| formula | symmetry | system | functional | remark | highest Γ-point phonon frequency [1/cm] | experiment |
|---|---|---|---|---|---|---|
| cubic SbRh3 | Pm-3m | ε_biax = -2.4% in the (001) plane | LDA | without LO-TO splitting | 257 | - |
| tetragonal Cd3NbAu4 | P4/mmm | - | r²SCAN | without LO-TO splitting | 188 | - |
| CaMg2H6 | P4/mmm | on the lattice of SrMg2H6 | GGA-PBEsol | without LO-TO splitting | 1544 | - |
| Na2Mo2O7 | Cmce | - | r²SCAN | without LO-TO splitting | 964 | - |
| tetragonal CoPt4Ni | P4/mmm | - | HISS | without LO-TO splitting | 249 | - |
| cubic CeO2 | - | +1.6% axial strain in the [110] direction | GGA-PBEsol | without LO-TO splitting | 438 | unstrained CeO2 (cubic fluorite, Fm-3m): highest zone-centre phonon 462 cm⁻¹ (powder, Raman spectroscopy) |
| Li2TlInI4 | P2/m | - | r²SCAN | without LO-TO splitting | 198 | - |
| rhombohedral H6O2ICl | R3m | -3% biaxial strain parallel to (0001), zero out-of-plane strain | r2SCAN+D3(BJ) | without LO-TO splitting | 3030 | - |
| orthorhombic CaMg2Au | Cmcm | - | r²SCAN | without LO-TO splitting | 251 | - |
| rhombohedral ordered In0.6Al0.4P0.4As0.6 | R3m | - | GGA-PBEsol | without LO-TO splitting | 427 | - |
| tetragonal Sc3Ru2Cu | P4/mmm | - | PET-MAD-S 1.6 (machine-learned potential) | without LO-TO splitting | 317 | - |
| tetragonal MnAg2AuS4 | I-42m | ε_biax = -0.5% in the (001) plane | GGA-PBEsol | without LO-TO splitting | 401 | - |
| orthorhombic B3NP2 | Imm2 | +2.4% axial strain in the [001] direction | GGA-PBEsol | without LO-TO splitting | 955 | - |
| monoclinic MgZn2O3 | Cc | - | r²SCAN | without LO-TO splitting | 557 | - |
| rhombohedral NaAuICl | R3m | - | GGA-PBEsol | without LO-TO splitting | 316 | - |
| tetragonal ordered AlAs0.5Sb0.5 | P-4m2 | - | PET-OMAD-S (machine-learned potential) | without LO-TO splitting | 349 | - |
| beta-oxalic acid (C2H2O4) | - | at a pressure of 1 GPa | rVV10 | without LO-TO splitting | 2783 | - |
| monoclinic Ba6Bi3As | P2_1/c | - | r2SCAN+rVV10 | has imaginary modes; without LO-TO splitting | 148 | - |
| monoclinic Li4RhSbO6 | C2 | - | r²SCAN | without LO-TO splitting | 622 | - |
| orthorhombic Ga5N4P | Imm2 | - | r²SCAN | without LO-TO splitting | 669 | - |
| monoclinic Y2Fe2CGe2 | C2/m | - | MACE-MPA-0 (machine-learned potential) | without LO-TO splitting | 821 | - |
| trigonal AgCu3Al6 | P3m1 | - | SevenNet-0 (machine-learned potential) | without LO-TO splitting | 315 | - |
| tetragonal Au2PdSn | I-4m2 | - | GGA-PBEsol | without LO-TO splitting | 146 | - |
| BaSrCrO4 | P21/m | - | r2SCAN+U | has imaginary modes; without LO-TO splitting | 762 | - |